First-principles data

- antifluorite lithium sulphide: DFT-PBEsol (remark: without LO-TO splitting) top zone-centre optical mode 388 1/cm; vs measured: highest zone-centre phonon 373 cm⁻¹ (powder, Raman spectroscopy)
- Li2MnF5 in P-1: r2SCAN+rVV10 ρ_calc 3.29 g/cc, signed distance to the hull of all other phases (positive above) 30 meV atom⁻¹, cohesive energy Ec 4.42 eV per atom
- PbF2 (lead(II) fluoride) in P-62c: DFT-r2SCAN ρ_calc 8.49 g/cc, signed distance to the hull of all other phases (positive above) 5 meV atom⁻¹, cohesive energy Ec 4.08 eV per atom; vs measured: PbF2 (phase not stated): density 8.37 g/cm³ (given as specific gravity), cohesive energy 3.51 eV per atom (heats of formation)
- SnSi7C8 in P3m1, biaxial ε∥ = +0.8%, (0001) plane: DFT-PBE cell volume per atom 11.3 Å^3/atom
- L12 Sc3In: LAK calculated band gap 0.00 eV
- KSbO3 (potassium metaantimonate) in I4_132: DFT-HSE06 calculated band gap 4.46 eV
- FeF4 (iron tetrafluoride) in P2_1/c: DFT-r2SCAN E_form -2.19 eV per atom
- CsCl-type cesium hydride in Pm-3m: DFT-r2SCAN cell volume per atom 27.7 Å^3/atom; vs measured: CsH (Fm-3m): volume 32.40 Å³/atom (diffraction)
- ThMnCuGe2 in P4_2/mmc, double counting: fixed, kelvin: 600: PBEsol+DMFT at 600 K with a fixed double counting, paramagnetic band gap of the paramagnetic state from DMFT 0.0 eV, largest long-lived local moment along one axis in paramagnetic DMFT 3.0 Bohr magnetons, largest instantaneous local magnetic moment along one axis from DMFT 3.26 Bohr magnetons
- YZr3S6 in C2/m: DFT-r2SCAN E_form -1.95 eV per atom
- Rb2NiCl6 in Fm-3m: DFT-PBE ρ_calc 2.88 g/cc, cohesive energy Ec 2.86 eV per atom
- Ba2PbCl6 in Fmm2: DFT-r2SCAN signed distance to the hull of all other phases (positive above) 14 meV atom⁻¹
- Ru2TiSb in I4/mmm: r2SCAN+rVV10 cell volume per atom 15.3 Å^3/atom
- Cs3Er2Sb3 in Pmmn: DFT-r2SCAN cell volume per atom 44.3 Å^3/atom
- ZnTe incorporating 10% CdTe and 10^17.05 phosphorus atoms per cm³, grown at 900 °C with anion share 0.4 under a hydrogen pressure of 10^0 bar and subsequently heat-treated at 400 °C: r2SCAN (remark: in holes, at the solubility limit) log10 of the doping limit in cm⁻³ 20.09
- rutile stannic oxide in P4_2/mnm, temperature: 600, doping: 20: a relaxation time of 10 fs in r2SCAN with spin-orbit coupling peak thermoelectric power factor (PF) for electrons at 600 K with a constant relaxation time of 10 fs 5.4 μW/(cm K²), peak thermoelectric power factor (PF) for holes at 600 K with a constant relaxation time of 10 fs 13.4 μW/(cm K²)